DFT results

Calculations on orthorhombic VCoAl (space group Cmcm) with r²SCAN yield a mean Bader basin volume (V) of 11.4 Å³, a mean Bader basin volume (Co) of 18.0 Å³ and a mean Bader basin volume (Al) of 6.8 Å³.
With r2SCAN0, we obtain for monoclinic Ag3VO4 (on the r2SCAN structure) a computed least direct gap of 3.44 eV.
Calculations on CuZn2SeO6 (space group C2/c) with r²SCAN yield an elastic constant (C11) of 241 GPa, an elastic constant (C12) of 94.5 GPa, an elastic constant (C13) of 97.6 GPa, an elastic constant (C22) of 304 GPa, an elastic constant (C23) of 117 GPa and an elastic constant (C33) of 271 GPa.
Calculations on Ca7NiIr2O12 (space group R32) with r2SCAN+U yield a vibrational free energy (50 K) of 56 meV/atom, a vibrational free energy (100 K) of 54 meV/atom, a vibrational free energy (200 K) of 44 meV/atom, a vibrational free energy (298 K) of 26 meV/atom, a vibrational free energy (600 K) of -69 meV/atom and a vibrational free energy (1000 K) of -252 meV/atom.
Calculations on cubic CuMn5Se8 (space group F-43m) with r²SCAN yield a shear modulus of 19.4 GPa, a Young's modulus of 53.2 GPa, a Poisson ratio of 0.37, a density of 5.38 g/cm³, a hydrostatic bulk modulus of 68.5 GPa and a universal anisotropy index of 1.3.
With SOGGA, we obtain for tetragonal ordered In0.5Ga0.5Sb (space group P-4m2) (+1.8% shear strain between [110] and [001]) (remark: without LO-TO splitting) a top optical phonon of 209 cm⁻¹.
With HSE06, we obtain for tetragonal Be2SiC2 (space group P-4m2) a computed least direct gap of 1.79 eV.
With r²SCAN, we obtain for Zr2Ni3As3 (space group Pnma) a states at the Fermi level of 0.51 per eV per atom.
Calculations on Ag2HgGeSe2S2 (space group C2) with r2SCAN+rVV10 yield a field gradient Vzz (Ag) of -8.23 ×10²¹ V/m², a field gradient's asymmetry (Ag) of 0.83, a field gradient Vzz (Ge) of -2.19 ×10²¹ V/m², a field gradient's asymmetry (Ge) of 0.53, a quadrupole coupling size (Ge) of 10.4 MHz and a highest NQR line (Ge) of 1.69 MHz.
With PET-OMat-S+D3(BJ) (machine-learned potential), we obtain for monoclinic Bi2Te3 (space group C2/m) a volume of 33.8 Å³ per atom. As measured, Bi2Te3 (R-3m) has a volume of 33.87 Å³/atom (diffraction).
With r²SCAN, we obtain for amorphous Ni51Ta24Zr14P11 (at.%) (remark: a learned potential made the glass) a Kubo-Greenwood resistivity at 300 K of 193 μΩ cm.
With r2SCAN+rVV10 with HSE06 band edges, we obtain for the rhombohedral InSe (0001)/NaYS2 (0001) interface a valence offset (film less substrate) of -1.05 eV and a conduction offset (film less substrate) of -3.10 eV.
With r²SCAN, we obtain for monoclinic Mg3Zn4Al2 (space group C2/m) a field gradient Vzz (Al) of 2.03 ×10²¹ V/m², a field gradient's asymmetry (Al) of 0.05, a quadrupole coupling size (Al) of 7.21 MHz and a highest NQR line (Al) of 2.16 MHz.
Calculations on orthorhombic La2RhPt9 (space group Cmmm) with r²SCAN yield a states at the Fermi level of 0.70 per eV per atom.
Calculations on tetragonal La2Ir4GeSb3 (space group P-4m2) with r²SCAN yield a computed band gap with spin-orbit coupling of 0.00 eV.
With r²SCAN, we obtain for orthorhombic Co5CuAl6 (010) (space group Cmmm) (18.2 Å film) (remark: doubtful: the run may have ended in a false, metastable or unconverged electronic or spin state) a net moment of 0.21 μB per atom.